Calculated properties

Formula & Symmetry & System & Functional & Remark & εs & measured \\
\hline
Ga4TiO8 (gallium titanium oxide) & C2/m & - & r2SCAN meta-GGA & - & 35.7 & - \\
Ga4Se3S & P63mc & - & r2SCAN and r2SCAN+rVV10 & - & 8.7 & - \\
CuZn2GaTe4 (copper zinc gallium telluride) & I-42m & - & r2SCANh & - & 10.7 & - \\
lead(II) oxide & P4/nmm & - & r2SCAN0 & - & 13.6 & static permittivity = 25.9 (tetragonal, 298 K) \\
SrV4O10 (strontium vanadium oxide) & P-1 & - & r2SCAN+U and HSE06 & - & 12.3 & - \\
Pd3V2S8 & P-3m1 & - & r2SCAN and r2SCAN+rVV10 & - & 9.3 & - \\
MgGa2Te2Se2 & C2 & - & r2SCAN and r2SCAN+rVV10 & - & 9.7 & - \\
Ba3Sr3Sb4As2 & P-62m & - & r2SCAN and r2SCAN+rVV10 & - & 13.8 & - \\
SrCF & C2/m & - & r2SCAN meta-GGA & - & 7.3 & - \\
InGa3N4 (indium gallium nitride) & Pm & - & DFT (PBEsol) & doubtful & 11.6 & - \\
rock salt cesium fluoride & - & - & r2SCAN+D3 & - & 8.0 & static permittivity = 8.08 (NaCl structure, 300 K, 500 Hz to 20 MHz) \\
hollandite-type manganese dioxide & - & - & r2SCAN+U and HSE06 & - & 12.6 & MnO2 (pyrolusite, P42/mnm): static permittivity = 12.8 (at 1 MHz) \\
LaTiTaO6 (lanthanum titanium tantalum oxide) & P312 & - & r2SCANh & - & 30.2 & LaTiTaO6 (aeschynite, Pnma): static permittivity = 24.4 (ceramic, at microwave frequency) \\
LaNiSb (lanthanum nickel antimonide) & F-43m & - & DFT (PBEsol) & doubtful & 24.2 & - \\
SrNiH6 (strontium nickel hydride) & R-3m & - & r2SCAN meta-GGA & - & 12.2 & - \\
PbPr2Se4 (lead praseodymium selenide) & I-42d & - & HSE06 hybrid DFT & - & 46.5 & - \\
orthorhombic dysprosium aluminate & - & - & r2SCAN0 & - & 15.4 & static permittivity = 18 (perovskite, ceramic, at microwave frequency) \\
KRb3Cl4F4 & Amm2 & - & DFT (PBEsol) & - & 8.6 & - \\
α-copper gallium oxide & - & +1.6% uniaxial strain along [0001], other dimensions held & DFT (PBEsol) & - & 10.8 & - \\
tetragonal platinum(II) sulfide & - & - & r2SCAN meta-GGA & - & 13.7 & - \\
Cu2BeSiS4 & I-42m & - & r2SCAN meta-GGA & - & 8.6 & - \\
bis(hydrazine)manganese(II) chloride & C2/m & - & r2SCAN+rVV10 and HSE06 & - & 5.7 & - \\
rutile germanium dioxide & - & - & r2SCAN meta-GGA & - & 12.9 & static permittivity = 14.5 (single crystal, in the basal plane, infrared reflectance) \\
Ba2LaNbO6 & C2/m & -1% uniaxial strain along [010] & r2SCAN+D3(BJ) & - & 42.2 & unstrained Ba2LaNbO6 (C2/m): static permittivity = 45 (Hakki-Coleman resonator) \\
BaCaZnS3 (barium calcium zinc sulfide) & Cmcm & - & r2SCAN meta-GGA & - & 12.0 & - \\
Cu(BF4)F & P4/n & - & r2SCAN+U+rVV10, with HSE06's ε∞ & - & 4.8 & - \\
monoclinic lanthanum dititanate & - & - & DFT-LDA & - & 53.7 & static permittivity = 46 (perovskite layer, ceramic, 298 K, textured, free (unclamped)) \\
Sc6ReO12 (scandium rhenium oxide) & R-3 & - & r2SCAN and HSE06 & - & 26.3 & - \\
corundum-type indium oxide & R-3c & +1.5% biaxial strain in the (11-20) plane & DFT (PBEsol) & doubtful & 13.7 & - \\
SrIn2SnO6 (strontium indium tin oxide) & R-3 & - & r2SCAN meta-GGA & - & 9.1 & - \\
Ba2Sc2O5 (barium scandium oxide) & C2/m & - & r2SCAN meta-GGA & - & 15.6 & - \\
CaMn2P2 (calcium manganese phosphide) & P-3m1 & - & r2SCAN and PBEsol+U & - & 14.9 & - \\